layered Na2Fe(PO4)F
functional: r²SCAN+U
volume per atom: 12 A^3/atom

Cs4Bi2S5 (Cm)
functional: r²SCAN+rVV10
volume per atom: 39 A^3/atom

Sc4TeSe2 (Cmcm)
functional: r2SCAN
volume per atom: 22 A^3/atom

HfSnO4 (Cmmm), (001) biaxial strain, ε = -1.5%
functional: PBEsol
volume per atom: 12 A^3/atom

CrB-type YGe, (001) biaxial strain, ε = -1.6%
functional: LDA
volume per atom: 21 A^3/atom

La2LuAlO6 (R-3)
functional: r²SCAN+D3(BJ)
volume per atom: 13 A^3/atom

ordered Cd0.25Hg0.25Zn0.5S (I-42m)
functional: r2SCAN
volume per atom: 22 A^3/atom

tellurium trioxide (R-3c), (10-10) biaxial strain, ε = +1.6%
functional: r2SCAN
volume per atom: 12 A^3/atom
observed: unstrained TeO3 (R-3c): volume = 11.27 Å³/atom (diffraction)

Ti6Ge2Sb (P-62m)
functional: r2SCAN
volume per atom: 17 A^3/atom

HfTeSe (P21/m)
functional: r²SCAN+D4
volume per atom: 29 A^3/atom

Li4CrNbW2O12 (P1)
functional: r²SCAN+U
volume per atom: 10 A^3/atom

CsPbInCl6 (P312), -1.5% biaxial strain in the (0001) plane
functional: r2SCAN
volume per atom: 37 A^3/atom